DFT results

crystal & space group & system & observed & method & remark & result \\
\hline
tetragonal RbKH$_2$Cl$_4$ & I422 & - & - & DFT-r2SCAN & - & electric field gradient (EFG) V$_{zz}$ at rubidium nuclei 0.65 ×10²¹ V/m²; η of the EFG at Rb 0.00; magnitude of the Rb quadrupole coupling constant 2.11 MHz; highest Rb NQR frequency 1.05 MHz; electric field gradient (EFG) V$_{zz}$ at potassium nuclei 0.27 ×10²¹ V/m²; η of the EFG at K 0.00 \\
tetragonal FePt$_2$Ni & P4mm & - & - & PBEsol+DMFT & - & maximum long-time d-shell magnetic moment in the paramagnetic phase 2.487 Bohr magnetons; maximum equal-time d-shell moment 2.743 Bohr magnetons \\
cubic TiV$_4$Mo & F$\bar{4}$3m & - & - & DFT-r2SCAN & - & unscreened Drude ħω_p 3.21 eV; lowest volume plasmon energy E$_p$ 10.53 eV; solar-weighted absorptance of an optically thick sample 37 %; light transmittance τ$_v$ of a 10 nm layer 10 %; mean interband ε″ (800–2500 nm) 48 \\
monoclinic Cs$_4$Rb$_2$OTe$_2$ & C2/m & - & - & DFT-HSE06 & doubtful: it includes the strain energy of another functional's geometry & energy relative to the composition-weighted average of Cs$_6$OTe$_2$ and Rb$_6$OTe$_2$ in their P$\bar{3}$m1 forms 5.049 meV per atom \\
orthorhombic Sr$_4$RhTaO$_8$ & Cmmm & Rh$_\text{Ta}$ & - & r2SCAN with HSE06 band edges & - & (2-/3-) level relative to the valence band maximum 3.09 eV; (2-/3-) level's depth below the conduction band minimum 0.41 eV \\
ThCr2Si2-type SrCo$_2$P$_2$ (101) & - & terminated by P over Co & - & DFT-r2SCAN & - & work function Φ 4.37 eV \\
tetragonal Ag$_2$GaBS$_4$ & I$\bar{4}$ & v$_\text{Ga}$, growth conditions most conducive to defect formation & - & r2SCAN with HSE06 band edges & - & formation energy at the VBM for charge state +1 1.03 eV; formation energy at the VBM for charge state -1 2.80 eV; formation energy at the VBM for charge state -3 5.53 eV \\
Rb2Te3 & Pnma & - & - & r2SCAN+rVV10 & - & shear modulus 8.1 GPa; E 20.7 GPa; negative ratio of transverse to axial strain 0.28; calculated density 4.60 g/cm³; bulk modulus 14.9 GPa; A^U 2.3 \\
Zr2SnC MAX phase & P63/mmc & - & - & DFT-r2SCAN & - & cell volume per atom 18.1 A^3/atom \\
Ni2Cu4Al & R3m & - & - & DFT-r2SCAN & - & a-axis length 2.570 Å; lattice parameter c 42.45 Å; calculated density 8.180 g/cm³; average nearest-neighbor distance ⟨d$_{NN}$⟩ 2.488 Å; separation of the closest pair of atoms 2.434 Å \\
cubic MgIrSb & F$\bar{4}$3m & - & - & DFT-r2SCAN & - & lowest ω$_{opt}$(Γ) (< 0 if imaginary) 150.7 cm^-1 \\
Ni2IrGe & P4/mmm & - & - & DFT-r2SCAN & - & interband imaginary permittivity ε″ at 0.5 eV 55; interband imaginary permittivity ε″ at 0.75 eV 45; interband imaginary permittivity ε″ at 1 eV 64; interband imaginary permittivity ε″ at 1.25 eV 47; interband imaginary permittivity ε″ at 1.5 eV 36; interband imaginary permittivity ε″ at 2 eV 33 \\
AgAu2Bi & P4/mmm & - & - & DFT-r2SCAN & - & Ag-4d N(E$_F$) per eV per Ag atom 0.044; Au-5d N(E$_F$) per eV per Au atom 0.073; Bi-6s N(E$_F$) per eV per Bi atom 0.027; Bi-6p N(E$_F$) per eV per Bi atom 0.54 \\
Cu2Sb-type MnAlGe (001) & - & - & - & DFT-PBEsol & - & γ$_{surf}$ 1.47 J m-2 \\
triclinic Na$_3$CoO$_3$ & P$\bar{1}$ & - & volume = 13.78 Å³/atom (diffraction) & r2SCAN+U & - & cell volume per atom 13.6 A^3/atom \\
monolayer ZrSe$_2$ contacted by VS$_2$ & - & - & - & r2SCAN+rVV10 with HSE06 band edges & this method failed a lab check: a barrier's change between two contacts, against spectra & n-type SBH 0.60 eV; p-type SBH 0.442 eV \\